DFT results

r2SCAN+U+rVV10 predicts that Mn5LiCl12 (C2/m) has a magnetization of 0.70 T. r²SCAN gives Co2AlSi (P4/mmm) a magnetization of 0.33 T and a degree of spin polarisation at the Fermi energy of 54 %. r²SCAN predicts that Al2IrRuFe2Ti2 (P-4m2) has a magnetization of 0.074 T and a degree of spin polarisation at the Fermi energy of -21 %. r²SCAN predicts that GdRb3F6 (C2/m) has a magnetization of 0.38 T. r2SCAN+rVV10 predicts that Eu2Br5 (P2_1/m) has a magnetization of 0.69 T and a degree of spin polarisation at the Fermi energy of 100 %. r²SCAN gives Li2CaPaF8 (I-4) a magnetization of 0.077 T. r2SCAN+rVV10 gives chromium disulfide (CrS2) (R-3m) a magnetization of 0.51 T and a degree of spin polarisation at the Fermi energy of 70 %. r2SCAN+rVV10 gives PuLiCsCl5 (C2/c) a magnetization of 0.23 T. r²SCAN gives half-Heusler MnNiSb (F-43m) a magnetization of 0.93 T and a degree of spin polarisation at the Fermi energy of 56 %. Experimentally, it has a saturation magnetisation of 0.842 T (C1_b half-Heusler). r²SCAN gives KCrSe2 (R-3m) a magnetization of 0.37 T. As measured, it has a saturation moment per atom of 0.6825 μB (in a saturating field, 2 K, vibrating-sample magnetometry). r2SCAN+U gives Cd3CuRb4F12 (I4/mmm) a magnetization of 0.036 T. r²SCAN gives Zn4HfSc (F-43m) a magnetization of 0.21 T and a degree of spin polarisation at the Fermi energy of 38 %. r2SCAN+U gives VSr2F6 (P2_1/c) a magnetization of 0.26 T. r²SCAN predicts that CuNi14As (Amm2) has a magnetization of 0.59 T and a degree of spin polarisation at the Fermi energy of -66 %. r²SCAN gives trippkeite copper(II) metaarsenite a magnetization of 0.11 T. In experiments on it, the net moment is 0.15 μB/atom (at 1.85 K, by SQUID magnetometry, on randomly oriented crystals). r2SCAN+U gives Co3WP6O24 (P1) a magnetization of 0.18 T and a degree of spin polarisation at the Fermi energy of -100 %. r²SCAN gives IrNiFe4 (P2_1/m) a magnetization of 2.06 T and a degree of spin polarisation at the Fermi energy of -64 %. r²SCAN predicts that CoNi2Ir (Pmm2) has a magnetization of 1.07 T and a degree of spin polarisation at the Fermi energy of -57 %. r²SCAN predicts that Zn2Fe3 (P-1) has a magnetization of 1.45 T and a degree of spin polarisation at the Fermi energy of -28 %. r2SCAN+rVV10 gives NpNaFr2Cl6 (Fm-3m) a magnetization of 0.15 T. r²SCAN gives AuRhFe2 (I4/mmm) a magnetization of 1.49 T and a degree of spin polarisation at the Fermi energy of -57 %. r2SCAN+rVV10 gives Pu3ScNa4Se8 (R-3m) a magnetization of 0.43 T. r²SCAN gives GaPdCa4 (C2/c) a magnetization of 0.022 T and a degree of spin polarisation at the Fermi energy of 6 %. r²SCAN predicts that La2Y2Sn2O (I4/mmm) has a magnetization of 0.11 T and a degree of spin polarisation at the Fermi energy of 38 %. r2SCAN+rVV10 predicts that AmH6S4O16 (P-1) has a magnetization of 0.26 T. r²SCAN gives Co4Zr3Hf (Pmmm) a magnetization of 0.35 T and a degree of spin polarisation at the Fermi energy of 58 %. r²SCAN predicts that YRu3Si2 (P6/mmm) has a magnetization of 0.12 T and a degree of spin polarisation at the Fermi energy of -22 %. r2SCAN+U predicts that Cu2RhO6Se (C2/c) has a magnetization of 0.10 T and a degree of spin polarisation at the Fermi energy of -100 %. r2SCAN+rVV10 gives TiNp2Tl2S6 (C2/m) a magnetization of 0.32 T and a degree of spin polarisation at the Fermi energy of 100 %. r²SCAN gives BaCoAuP (P4/nmm) a magnetization of 0.098 T and a degree of spin polarisation at the Fermi energy of 16 %. r²SCAN gives SnTiSe2 (P6_3/mmc) a magnetization of 0.084 T and a degree of spin polarisation at the Fermi energy of 65 %. r²SCAN gives Zn4VHf (F-43m) a magnetization of 0.36 T and a degree of spin polarisation at the Fermi energy of -36 %.